DFT results

| Formula | Space group | System | Functional | Remark | Result | measured |
|---|---|---|---|---|---|---|
| NdNiGa4 | Cmcm | - | DFT-r2SCAN | - | elastic modulus c11 171 GPa; elastic modulus c12 50.8 GPa; elastic modulus c13 71.8 GPa; elastic modulus c22 154 GPa; elastic modulus c23 51.6 GPa; elastic modulus c33 153 GPa | - |
| rocksalt CdS | Fm-3m | +4.5% uniaxial deformation along [001] | DFT-HSE06 | without LO-TO splitting | maximum zone-center phonon frequency (no LO-TO splitting) 153 cm^-1 | CdS (F-43m): highest zone-centre phonon = 246 cm⁻¹ (film, 4.1 nm, 100 K, in situ resonant Raman) |
| Hf2CoN2 | I4/mmm | (001) face, 5.8 Å slab | DFT-r2SCAN | doubtful | work function Φ 3.38 eV | - |
| Ca2NH | R3m | - | DFT-HSE06 | - | computed band gap 2.99 eV | - |
| BaLaO | P4/nmm | - | r2SCAN+rVV10 | - | formation energy per atom -2.03 eV/atom | - |
| TiOBr | Pmmn | - | r2SCAN+U+rVV10 | in its own antiferromagnetic order | net magnetic moment μ 0.00 μB/atom | - |
| YScGa4 | Immm | - | DFT-r2SCAN | - | elastic modulus c11 189 GPa; elastic modulus c12 34.8 GPa; elastic modulus c13 72.5 GPa; elastic modulus c22 110 GPa; elastic modulus c23 35.9 GPa; elastic modulus c33 195 GPa | - |
| K2CuV2O7 | P-421m | - | r2SCAN+U | the magnetic order is undecided | largest local moment 0.65 Bohr magnetons; magnetization 0.06 T; energy gain of the FM state over the most stable alternative spin configuration -1 meV per magnetic atom | - |
| Nb3Te4 | P63/m | XPS Te 3d signal, reference: NiTe2, in space group 164 | DFT-r2SCAN | - | Fermi-level-referenced binding energy (BE) 572.61 eV; core-level shift (CLS) -0.01 eV; initial-state core-level shift -0.53 eV; screening contribution to ΔEB 0.53 eV | - |
| TiO2-II | Pbcn | holes | r2SCAN with spin–orbit coupling | - | thermopower S with 1e+18 carriers/cm³ at 900 K 844 μV K⁻¹; thermopower S with 1e+19 carriers/cm³ at 900 K 646 μV K⁻¹; thermopower S with 1e+20 carriers/cm³ at 900 K 449 μV K⁻¹; thermopower S with 1e+21 carriers/cm³ at 900 K 259 μV K⁻¹ | - |
| Lu4N2TeSSe | Cm | - | DFT-r2SCAN | - | static dielectric constant ε0 15.8 | - |
| tetragonal double perovskite Sr2CdWO6 | I4/m | (001) face, outermost layer CdWO4, subsurface O, from the bulk band edges | DFT-HSE06 | - | E_vac − E_CBM 1.95 eV | - |
| LiVC2O6 | R-3 | - | vdW-DF-C09 | - | net magnetic moment μ 0.20 μB/atom | - |
| Pt3ZnSi5 | C2/c | - | DFT-r2SCAN | metallic, and in good metals electrons carry most of the heat | ratio of bulk modulus to shear modulus 5.51; longitudinal sound velocity 4.71 km/s; vt 1.80 km/s; average elastic wave velocity vm 2.04 km/s; Debye temperature 242 K; κph,min 0.73 W/(m K) | - |
| TiCu6Zn5 | Cmmm | - | DFT-r2SCAN | - | occupation n_3d per Ti atom 3.2; band center ε_3d − EF of occupied Ti states -2.04 eV; occupation n_3d per Cu atom 9.8; band center ε_3d − EF of occupied Cu states -3.58 eV; occupation n_3d per Zn atom 10; band center ε_3d − EF of occupied Zn states -7.78 eV | - |
| RbZnBP2O8 | P-1 | - | DFT-r2SCAN | - | bulk modulus B 35 GPa | - |